First-principles data

We ran r2SCAN+rVV10 on NaBS2O8 in P2/c and found that its net spin moment is 0.00 μ_B/atom.

When NaNSe3 in R-3c is calculated with PBE (remark: doubtful: it includes the strain energy of another functional's geometry), the enthalpy of formation is 0.22 eV atom⁻¹.

We ran r2SCAN+D3(BJ) on a two-dimensional (2D) nanosheet of γ-indium monoselenide (2-layer) and found that its cleavage energy is 0.26 J m⁻².

When NiMn2O5 in P-1 is calculated with PBE, the volume is 9.9 Å^3/atom.

We ran PBE on Br replacing S (Br(S)) (site 1 of 3) in a sheet of Pt4SeS7 (1 of 21 replaced) and found that its unit-cell parameter a is 7.199 Å, its vertical distance between the top and bottom atoms is 3.152 Å, its ⟨d⟩ from the doped site to its 3 NNs is 2.715 Å and its relative change in area per atom is 0.374 %.

When bismuth(III) phosphate in I-42m is calculated with r²SCAN, the calculated electronic band gap is 4.27 eV. In the lab, BiPO4 (P21/c) shows an optical gap of 3.8 eV (from a Tauc plot for an indirect gap, at an unstated temperature, by diffuse reflectance, on a powder).

We ran r2SCAN+rVV10 on AgIn5Te8 in P-42m and found that its volume is 34.9 Å^3/atom.

When CrO(AsO4) in P4/n is calculated with r2SCAN+U, the ρ_calc is 4.03 g/cm^3.

When zinc orthotitanate in P4122 is calculated with HSE06, the calculated minimum vertical gap between the valence and conduction bands is 4.16 eV. Experimentally, Zn2TiO4 (cubic inverse spinel, Fd-3m) has an optical gap of 3.44 eV (direct Tauc plot, phase assigned within multiphase powder, diffuse reflectance Tauc plot).

When Sr3Nb2SnO9 in P4/mmm is calculated with PBEsol, the ρ_calc is 5.991 g/cm^3, the average nearest-neighbor distance is 2.178 Å, the unit-cell parameter a is 4.027 Å, the unit-cell parameter c is 12.16 Å and the mean bond length between the Nb site and its 6 nearest neighbours is 2.015 Å.

When SrZn2 in I41/amd is calculated with r²SCAN, the ρ_calc is 4.77 g/cm^3 and the cohesive energy is 1.82 eV atom⁻¹.

When perovskite SrBiO3 is calculated with PBE, the net spin moment is 0.00 μ_B/atom.

When PdSi3P4 in I-42m is calculated with r2SCAN+rVV10, the volume is 18.1 Å^3/atom.

When rock-salt RbBr in Fm-3m (at 4.5 GPa) is calculated with rSCAN, the volume is 34.0 Å^3/atom. Measurements on RbBr (Fm-3m) at ambient pressure find a volume of 40.65 Å³/atom (diffraction).

When Cr2ReOsB2 in Fmm2 is calculated with r²SCAN, the enthalpy of formation is -0.25 eV atom⁻¹.

When RbAlTe2 in I-4m2 is calculated with r²SCAN, the net spin moment is 0.00 μ_B/atom.